## rhombohedral YScB₂O₆ [R3̄]
r2SCAN results
nearest neighbours (B–O): 1.38 Å
nearest neighbours (Sc–O): 2.12 Å
nearest neighbours (Y–O): 2.29 Å

## monoclinic RuHBrCl₆ [C2]
r2SCAN+rVV10 results
Curie Weiss temperature: -12 K

## tetragonal PuHg₈ intermetallic [I4/mmm]
r2SCAN results
theoretical band gap: 0.00 eV

## rhombohedral sodium osmium chloride (NaOsCl₆) [R3̄]
r2SCAN+rVV10 results
electron density of states mass: 6.6 m_e
effective density of conduction states at 300 K: 4.3e+20 per cm³
distance to the next conduction band of its spin: 0.05 eV
hole mass: 3.3 m_e
hole density of states mass: 3.7 m_e
effective density of valence states at 300 K: 1.8e+20 per cm³

## Rb6BrF5 [C2/m]
r2SCAN+rVV10 results
energy above hull: 56 meV/atom
cohesive energy: 3.61 eV/atom
density: 3.85 g/cm³

## orthorhombic Hf₂Zn₂Sn intermetallic [Cmmm]
r2SCAN results
elastic constant (C44): 46.7 GPa
elastic constant (C55): 85.4 GPa
elastic constant (C66): 86.3 GPa

## Y6CuSb2 [P-62m]
r2SCAN+rVV10 results
states at the Fermi level per eV per atom of its element (Y 4d): 0.79
states at the Fermi level per eV per atom of its element (Cu 3d): 0.14
states at the Fermi level per eV per atom of its element (Sb 5s): 0.014
states at the Fermi level per eV per atom of its element (Sb 5p): 0.11

## tetragonal platinum aluminum silicide (Pt₂AlSi) [P4mm]
r2SCAN results
field gradient Vzz (Al): -2.46 ×10²¹ V/m²
field gradient's asymmetry (Al): 0.00
quadrupole coupling size (Al): 8.71 MHz
highest NQR line (Al): 2.61 MHz
field gradient Vzz (Si): -2.61 ×10²¹ V/m²
field gradient's asymmetry (Si): 0.00

## R3̄m RbLuS₂(0001)/P4/nmm barium hydride iodide (001) interface
r2SCAN+rVV10 results
work of separation: 0.13 J/m²
shortest distance across: 3.85 Å
interface dipole: -1.06 eV

## cubic InN (indium mononitride) [F4̄3m], +0.8% biaxial strain in the (001) plane
vdW-DF2 results
lowest optical phonon at the zone centre (negative if imaginary): 399.6 cm⁻¹

## monoclinic barium manganese oxide (Ba₂MnO₃) [C2/c]
r2SCAN+U results
remark: without scattering by spins
lattice thermal conductivity along a at 300 K by the Boltzmann equation in r2SCAN+U: 1.72 W/(m K)
lattice thermal conductivity along b at 300 K by the Boltzmann equation in r2SCAN+U: 1.92 W/(m K)
lattice thermal conductivity along c at 300 K by the Boltzmann equation in r2SCAN+U: 2.15 W/(m K)
lattice thermal conductivity in its best direction at 300 K by the Boltzmann equation in r2SCAN+U: 2.15 W/(m K)
mean lattice thermal conductivity with one isotope of each element at 300 K by the Boltzmann equation in r2SCAN+U: 1.93 W/(m K)

## hexagonal Hf₆CrAl₂ intermetallic [P6̄2m]
r2SCAN results
formation energy: -0.17 eV per atom

## amorphous InGaZnO4, electrons trapped by the film itself, mean over sites
HSE06 results
remark: this method failed its lab check; a learned potential made the glass; only 1 of 6 sites gave a value
transition level above valence band (0/-1): 3.33 eV
transition level below conduction band (0/-1): -0.56 eV
transition level above valence band (-1/-2): 3.14 eV
transition level below conduction band (-1/-2): -0.37 eV
transition level above valence band (0/-2): 3.23 eV
transition level below conduction band (0/-2): -0.46 eV

## Ru2I3Br3 [Pm]
r2SCAN+rVV10 results
electrons per atom (filled shells, Ru 4d): 7.0
band centre from the Fermi level (filled shells, Ru 4d): -2.38 eV
electrons per atom (filled shells, I 5p): 5.0
band centre from the Fermi level (filled shells, I 5p): -2.66 eV
electrons per atom (filled shells, Br 4p): 5.2
band centre from the Fermi level (filled shells, Br 4p): -3.41 eV

## rhombohedral Zn₂Pb₃S₃Te₂ [R3m]
HSE06 results
remark: doubtful: the cells may differ in a second way, such as a distortion that only some of them made, so their differences needn't come from the stated change
theoretical band gap: 0.70 eV

## SrAuIn2Ge [I4mm], +0.5% uniaxial strain along [110]
PET-OMat-S (machine-learned potential) results
remark: without LO-TO splitting
highest zone-center phonon: 182 cm⁻¹

## orthorhombic VOCl (vanadium oxymonochloride) [Pmmn], at 600 K
r2SCAN+U+rVV10 results
median speed (heat carriers along the best direction): 3.0 km/s
median lifetime (heat carriers along the best direction): 3.5 ps

## Sc2O2S [P-3m1]
r2SCAN results
mean longitudinal polar phonon: 68 meV

## rhombohedral magnesium bismuth oxide (MgBiO₃) [R3̄], -1% biaxial strain in the (10-10) plane
PBEsol results
volume: 13.4 Å³ per atom

## tetragonal strontium titanium oxide
WC results
volume: 11.8 Å³ per atom
experiment: volume = 11.84 Å³/atom (diffraction)

## HgBeSe2 [I-42d]
r2SCAN results
magnetic moment: 0.00 μB per atom

## rhombohedral thallium gold tin sulfide (Tl₂AuSn₃S₈) [R3m]
r2SCAN+rVV10 results
formation energy: -0.35 eV per atom

## I4₁/amd scandium vanadate (101)/Fm3̄m barium oxide (100) interface
r2SCAN+rVV10 results
work of separation: 1.10 J/m²
shortest distance across: 1.94 Å
interface dipole: 0.61 eV

## hexagonal tungsten silicide, substitutional In on the Si site, in the growth that favours it most
r2SCAN with HSE06 band edges results
formation energy with Fermi level in mid gap: 1.64 eV